Calculated properties

formula  symmetry  case  experiment  theory  remark  result
Ga5 K1 O16 Sn8  I-4  gap: G0W0, wavelength: 589, thickness: 500  -  an independent-particle absorption spectrum (r²SCAN, shifted to G0W0's gap)  -  calculated energy of the absorption threshold above the fundamental gap 0.08 eV; real refractive index (589 nm) 1.86; birefringence at 589 nm 0.014
magnesite (magnesium carbonate)  R-3c  -  density = 2.958 g/cm³ (magnesite), a = 4.633, c = 15.016 Å (magnesite)  DFT-PBEsol  -  density 3.016 g/cm^3; mean nearest-neighbor separation 1.454 angstrom; a-axis length 4.648 angstrom; c-axis lattice parameter 14.88 angstrom; avg. NN distance at the Mg site (6 neighbors) 2.098 angstrom
KLiTe  P4/nmm  -  -  DFT (LDA)  -  calculated Eg 2.3 eV
CaEu2H4Br2  I4/mmm  -  -  DFT-r2SCAN  -  density 5.08 g/cm^3; signed distance to the hull of all other phases (positive above) 14 meV/atom; cohesive energy Ec 3.30 eV/atom
As1 Ga1 Ni5  P4/mmm  -  -  PBEsol with the coupling to phonons  -  Sommerfeld coefficient 2.72 mJ/(mol K²)
Cr1 Ga1 Pt6  Fm-3m  -  -  DFT-PBE  -  density 17.70 g/cm^3; signed distance to the hull of all other phases (positive above) 16 meV/atom; cohesive energy Ec 5.33 eV/atom; Fermi-level density of states 1.01 per eV per atom
Hf3TiO8  I-42m  -  -  DFT-PBE  -  ε(0) 45
Mg5S4Se  R3m  -  -  DFT (LDA)  -  harmonic average of the effective mass of holes over crystal directions 0.688 m₀
Co1 La1 Si1  P4/nmm  double counting: fixed, kelvin: 600  -  PBEsol+DMFT at 600 K with a fixed double counting, paramagnetic  -  Eg (DMFT, paramagnetic) 0.0 eV; mass renormalisation factor within DMFT 1.6; coefficient of the T-linear electronic heat capacity per formula unit in DMFT 11.6 mJ/(mol K²); largest long-lived local moment along one axis in paramagnetic DMFT 0.3 μ_B; largest instantaneous local magnetic moment along one axis from DMFT 1.43 μ_B
Ce1 Ni1 Pd6  Fm-3m  -  -  DFT-r2SCAN  -  density 11.03 g/cm^3; signed distance to the hull of all other phases (positive above) 58 meV/atom; cohesive energy Ec 4.57 eV/atom; Fermi-level density of states 0.43 per eV per atom
magnesia (MgO)  -  -  band gap = 7.8 eV (magnesia)  HSEsol  -  calculated Eg 6.4 eV
sodium-doped SnSe with a dopant concentration of 10^19.6 cm⁻³, grown at 625 °C and anion share 0.3  -  -  -  VASP (PBEsol with hybrid band edges)  -  base-10 logarithm of the hole concentration per cm³ 19.59; log10 of the compensating charge density in cm⁻³ 17.72; log10 of the solubility limit in cm⁻³ 20.08; supersaturation (μ − μ_sat) -0.173 eV
CrOCl  Pmmn  -  -  DFT-PBE  -  net magnetization 0.0 μ_B/atom
Au1 Na1 Se1  Cmcm  -  -  r²SCAN+rVV10  -  ε(0) 17
Ag2 Ge1 Li1  Fm-3m  -  a = 6.326 Å (diffraction)  DFT-PBEsol  -  density 7.844 g/cm^3; mean nearest-neighbor separation 2.728 angstrom; a-axis length 6.300 angstrom; avg. NN distance at the Ag site (8 neighbors) 2.728 angstrom
delta′-niobium mononitride  -  -1% biaxial strain in the (0001) plane  unstrained NbN (cubic, Fm-3m): resistivity = 58 μΩ cm; unstrained NbN (phase not stated): resistivity = 58 μΩ cm, electron–phonon coupling constant = 0.95 (femtosecond pump-probe reflectivity)  DFT-PBEsol  -  lowest zone-centre optic mode frequency (negative when imaginary) 185.2 cm-1; ab-plane electron-phonon resistivity at 300 K 15.78 micro-ohm cm; 300 K lattice-scattering resistivity along c 12.93 micro-ohm cm; dimensionless electron–phonon coupling λel-ph 0.177; electron mean free path λ (300 K) 16.31 nm
B4 Dy2 Os1 Re1  Pmn2_1  -  -  DFT-PBE  -  bulk elastic modulus 207 GPa
rock-salt hafnium mononitride  -  +3% biaxial strain in the (001) plane  -  SevenNet-0 (machine-learned potential)  -  lowest zone-centre optic mode frequency (negative when imaginary) 287.3 cm-1
C3 Hf3 N4 Nb4  Cm  -1% uniaxial strain along [010]  -  SevenNet-l3i5 (machine-learned potential)  -  volume 12 Å³/atom
BaGaSbO  Cmcm  -  -  DFT-r2SCAN  -  DOS effective mass of electrons mde 0.21 m₀; minimum directional electron effective mass 0.07 m₀; largest principal value of the conduction-band effective mass tensor 0.46 m₀; energy of the next band above the CBM at the same k-point, relative to the CBM 1.25 eV; m*_DOS,h 1.01 m₀; lowest hole effective mass in any crystal direction 0.24 m₀
bismuth trichloride (BiCl3)  R-3c  -  -  an optimally tuned hybrid (PBE-based)  -  tuned short-range Hartree–Fock exchange fraction 38.1 %; mean-square spread of the Wannier orbital chosen for optimal tuning 1.35 Å²
calcium tungsten oxide (CaWO4)  I4_1/amd  -  -  DFT-HSE06  -  calculated Eg 6.0 eV
C15 TaV2  -  at 4 GPa  TaV2 (MgCu2 type, Fd-3m) at ambient pressure: a = 7.16 Å (neutron diffraction)  DFT-PBEsol  -  a-axis length 7.008 angstrom; density 10.92 g/cm^3; mean nearest-neighbor separation 2.620 angstrom; minimum first-shell distance around Ta 2.905 angstrom; maximum first-shell bond length around tantalum 3.035 angstrom; volume change -1.809 %
I1 Mn1 Sb1 Te2  P3m1  element: Mn  -  r²SCAN+U (U by linear response)  -  electronic band gap from r²SCAN with its own on-site U and no intersite V 0.92 eV
Ga1 In1 Se2  P2/m  -  -  TPSS  doubtful: it includes the strain energy of another functional's geometry  formation enthalpy -0.4 eV/atom
CaZnGeO4  I-4  -  -  DFT-r2SCAN  -  ε(0) 12
CuAuRe2O8  I-4  -  -  DFT-PBEsol  -  density 8.156 g/cm^3; mean nearest-neighbor separation 1.832 angstrom; a-axis length 5.506 angstrom; c-axis lattice parameter 10.22 angstrom; avg. NN distance at the Cu site (4 neighbors) 2.156 angstrom
half-Heusler ScNiSb  -  +1% biaxial strain in the (111) plane, other dimensions held  -  DFT-HSE06  -  calculated smallest direct gap 1.605 eV
Be1 Mo2 O7  C2  -  -  DFT-r2SCAN  -  volume 15 Å³/atom
Na2CrAs  Cmcm  -  -  r²SCAN+rVV10  -  density 3.20 g/cm^3; signed distance to the hull of all other phases (positive above) 168 meV/atom; cohesive energy Ec 2.53 eV/atom
Hf1 S2 Se2 Zr1  Cm  2D sheet, 1 layer  -  PET-OMAD-S+D3(BJ) (machine-learned potential)  -  formation enthalpy -1.3 eV/atom
C15 CaIr2  -  -  band gap = 0 eV (a metal, no gap)  DFT-r2SCAN  -  calculated Eg 0.0 eV